Experiment gives Al0.75Ga0.25N (alloy, wurtzite, P63mc) a band gap of 5.25 eV (film, 300 K, deep-UV photoluminescence). Within SCAN, GaAl3N4 [P-4m2] is found to have a calculated electronic band gap of 3.81 eV.

ScBiPo3 [C2/m, monoclinic] was studied in r²SCAN+rVV10, where its heat of formation equals -0.60 eV/atom.

In the lab, Ag (Fm-3m) shows a resistivity of 1.61 μΩ cm (298 K, high purity), a resistivity of 1.6 μΩ cm (bulk) and an electron–phonon coupling constant of 0.11 (tunnelling). hcp metallic silver [P6_3/mmc, hexagonal] was studied in PBEsol, where its phonon resistivity ρph perpendicular to c at T = 300 K equals 1.938 μΩ·cm, its 300 K lattice-scattering resistivity along c equals 1.896 μΩ·cm, its e-ph coupling constant equals 0.140 and its electron MFP at 300 K equals 45.22 nm.

In the lab, Al0.25In0.75P (alloy, P63mc) shows a band gap of 2.05 eV (nanostructure, 300 K, cathodoluminescence). ordered Al0.25In0.75P [P-43m, cubic] was studied in GW (G₀W₀@PBE), where its calculated minimum direct band gap equals 1.849 eV.

Within PBEsol, Sr6Ru2ZnO12 [C2/m, monoclinic] is found to have an a-axis length of 16.43 angstrom, a unit-cell parameter b of 5.474 angstrom, a c lattice constant of 6.883 angstrom, a density ρ of 5.761 g/cm^3, a mean NN distance of 2.095 angstrom and a lattice parameter β (conventional cell) of 113.4 deg.

Within DD-RSH-CAM with spin-orbit coupling, BaTeS2 [P-42_1m, tetragonal] is found to have a calculated electronic band gap of 2.17 eV.

An isolated sheet of beta-zirconium chloronitride (2L) was studied in SevenNet-l3i5+D3(BJ) (machine-learned potential), where its cleaving energy equals 0.31 J/m^2.

Within r²SCAN, LiPt2Ga [I4/mmm] is found to have an energy relative to competing phases of -101 meV/atom and a DOS at the Fermi level of 0.20 per eV per atom.